{"formula": "Sr2Ti3Nb4O18", "sg": "P21/c", "xc": "GW (G0W0@r2SCAN)", "theoretical energy band gap [eV]": 4.68}
{"formula": "Ir2Pd2CoNi3Si4", "sg": "Fmm2", "xc": "r2SCAN+rVV10", "E_f [eV/atom]": -0.55}
{"formula": "Ir5Pt", "sg": "Cmmm, #65", "case": "(100) facet, t_film = 7.7 Å", "xc": "HSE", "remark": "doubtful: it includes the strain energy of another functional's geometry", "surface energy γ [J/m2]": 3.20}
{"formula": "Y6SnSi2Te3", "sg": "C2/m, #12", "xc": "HSE", "theoretical SOC-corrected band gap [eV]": 0.00}
{"formula": "AgCu2NbSe4", "sg": "P-42m, #111", "case": "H interstitial", "xc": "HSE", "E(0/+1) - E_VBM [eV]": 1.03, "donor ionization energy (0/+1) [eV]": 0.99, "acceptor ionization energy (-1/0) [eV]": 1.18, "E_CBM - E(-1/0) [eV]": 0.84}
{"formula": "CeAc(BO3)2", "sg": "C2/c, #15", "xc": "r2SCAN+U", "energy separation between the spin-up and spin-down valence band maxima [eV]": 2.50, "opposite-spin conduction band edge above the CBM [eV]": 0.71}
{"formula": "La5Ag2Au", "sg": "I4/mcm", "xc": "r²SCAN", "E_hull [meV/atom]": 49, "cohesive energy [eV/atom]": 3.93, "density ρ [g/cm^3]": 7.54, "SOC-corrected formation energy [eV/atom]": -0.335}
{"formula": "delafossite LaCuO2", "sg": "R-3m, #166", "observed": "highest zone-centre phonon 652 cm⁻¹ (3-layer polytype, powder, Raman)", "xc": "r2SCAN+U", "maximum zone-center phonon frequency without the nonanalytic correction [1/cm]": 637, "fraction of the total IR intensity in the strongest line [%]": 60, "integrated intensity of the strongest infrared band [km/mol per formula unit]": 1325, "summed intensity of all IR-active modes per unit volume [km/mol per Å³]": 30.38, "ν (strongest IR line) [1/cm]": 280}
{"formula": "YCu2Ga2", "sg": "I4/mmm, #139", "xc": "GGA-PBEsol", "ρ0λ within the basal plane [10⁻¹⁶ Ω m²]": 8.857, "ρλ figure of merit for c-axis transport [10⁻¹⁶ Ω m²]": 12.40, "Hill-averaged Poisson ratio": 0.328, "longitudinal wave speed cL in a polycrystal [km/s]": 4.732, "transverse sound velocity vt of the polycrystalline aggregate [km/s]": 2.394, "Debye temperature from elastic wave velocities [K]": 313.8}
{"formula": "TiTa5", "sg": "P2_1/m, #11", "case": "W-for-Ti substitution, sublattice concentration 1/4", "xc": "r²SCAN", "substitutional energy [eV]": -0.35}
{"formula": "In2TeS2", "sg": "Cc", "xc": "r2SCAN+rVV10", "E_f [eV/atom]": -0.59}
{"formula": "TaSi6CGe6", "sg": "R3m, #160", "xc": "r²SCAN", "E_f [eV/atom]": 0.27}